2H-copper aluminum oxide (CuAlO2)
functional: r2SCAN meta-GGA
volume at 300 K: 10.01 Å³/atom
density at 300 K: 5.08 g/cm³
static bulk modulus: 181 GPa
bulk modulus at 0 K: 176 GPa
bulk modulus at 300 K: 174 GPa
heat capacity at constant pressure at 300 K: 71.2 J/(mol K)
measured: volume 9.99 Å³/atom (diffraction); CuAlO2 (R-3m): bulk modulus 200 GPa (high-pressure X-ray diffraction); CuAlO2 (rhombohedral, R-3m): density 5.104 g/cm³ (X-ray)